Computed values

ordered PbS<sub>0.8</sub>Se<sub>0.2</sub> (I4/m, no. 87), (100) facet, 9.4 Å thick layer; GGA-PBEsol; calculated bandgap 0.94 eV
KNb<sub>3</sub>O<sub>8</sub> (P2<sub>1</sub>/c, no. 14); HSE06 hybrid DFT; calculated bandgap 4.56 eV [measured: KNb3O8 (Cmcm): optical gap 3.7 eV (at an unstated temperature, on a powder)]
Mg<sub>4</sub>P<sub>6</sub>ON<sub>12</sub> (I-43m, no. 217); r2SCAN meta-GGA; calculated bandgap 4.39 eV
Nb<sub>2</sub>Mo<sub>2</sub>O<sub>11</sub> (P2<sub>1</sub>2<sub>1</sub>2, no. 18); HSE06 hybrid DFT; calculated bandgap 3.00 eV
HfSe5 (Pmmn); rev-vdW-DF2; calculated bandgap 0.00 eV
NaLa2PaSe6 (R3); HSE06 hybrid DFT; calculated bandgap 2.86 eV
La<sub>4</sub>CuAl<sub>3</sub>O<sub>12</sub> (R-3c, no. 167); r2SCAN meta-GGA; calculated bandgap 1.31 eV
Hf5Se4 (I4/m); PBEsol+SOC; calculated bandgap 0.00 eV
Hg2Zn2Se3Te (Cm), +2.4% biaxial strain in the (001) plane, other dimensions held; DFT-LDA; calculated bandgap 0.00 eV
TbPdSb (P6<sub>3</sub>/mmc, no. 194); HSE06 hybrid DFT (remark: 4f levels left out); calculated bandgap 0.00 eV
Nb<sub>4</sub>Rh<sub>4</sub>AsP<sub>3</sub> (Pm, no. 6); optB86b-vdW; calculated bandgap 0.00 eV
C10H16N2S2 (P-1), at 1 GPa; DD-RSH-CAM; calculated bandgap 4.76 eV
Li3Ga (Fm-3m), at 3 GPa; DFT-LDA; calculated bandgap 0.00 eV
SnSi<sub>8</sub>C (R3m, no. 160); HISS; calculated bandgap 0.00 eV
FeScTiO5 (P21/c); r2SCAN+U; calculated bandgap 2.54 eV
NiPd<sub>4</sub>Pt (P2/m, no. 10); HSE06 hybrid DFT; calculated bandgap 0.00 eV
CsMgRuCl<sub>6</sub> (P312, no. 149); HSE06 hybrid DFT; calculated bandgap 2.17 eV
CsRb(SH)<sub>2</sub> (I4/m, no. 87); DD-r2SCANH with spin-orbit coupling; calculated bandgap 5.96 eV
ZnGa<sub>2</sub>STe<sub>2</sub>Se (P1, no. 1), (100) in-plane biaxial strain of -1.6%; HSE06 hybrid DFT; calculated bandgap 1.78 eV
Y<sub>2</sub>TeS<sub>2</sub> (Immm, no. 71); DD-RSH-CAM with spin-orbit coupling; calculated bandgap 2.71 eV
Ag<sub>3</sub>Sn<sub>3</sub>Se<sub>8</sub> (R-3m, no. 166); HSE06 hybrid DFT; calculated bandgap 0.00 eV
ZrAuIn (P6<sub>3</sub>/mmc, no. 194); r2SCAN meta-GGA; calculated bandgap 0.00 eV
Ag<sub>2</sub>NiFeF<sub>7</sub> (Imma, no. 74); HSE06 hybrid DFT; calculated bandgap 2.53 eV
LaTi<sub>2</sub>Si<sub>2</sub>N (I4/mmm, no. 139); HSE06 hybrid DFT; calculated bandgap 0.00 eV
ordered Sn<sub>0.5</sub>Si<sub>2.5</sub>C (Pmm2, no. 25), sheared by +1.8% between the [010] and [100] axes; HSE06 hybrid DFT; calculated bandgap 0.00 eV
CaAg<sub>2</sub>Sn (Fm-3m, no. 225); r2SCAN meta-GGA; calculated bandgap 0.00 eV
BaNb<sub>2</sub>O<sub>4</sub> (Pbcm, no. 57); r2SCAN meta-GGA; calculated bandgap 0.96 eV
RbC<sub>2</sub>N<sub>2</sub>I<sub>3</sub> (Pmmn, no. 59); r2SCAN+rVV10; calculated bandgap 3.32 eV
TlSbP<sub>2</sub>S<sub>6</sub> (P2<sub>1</sub>, no. 4); r2SCAN+rVV10; calculated bandgap 2.14 eV [measured: band gap 2.34 eV (powder, diffuse reflectance)]
KC6O3NH2Cl2 (P-1); HSE06 hybrid DFT; calculated bandgap 2.19 eV
Rb2KAgO2 (Pnnm); r2SCAN+rVV10; calculated bandgap 2.00 eV
LiGa(SeO<sub>4</sub>)<sub>2</sub> (C2/m, no. 12); HSE06 hybrid DFT; calculated bandgap 4.63 eV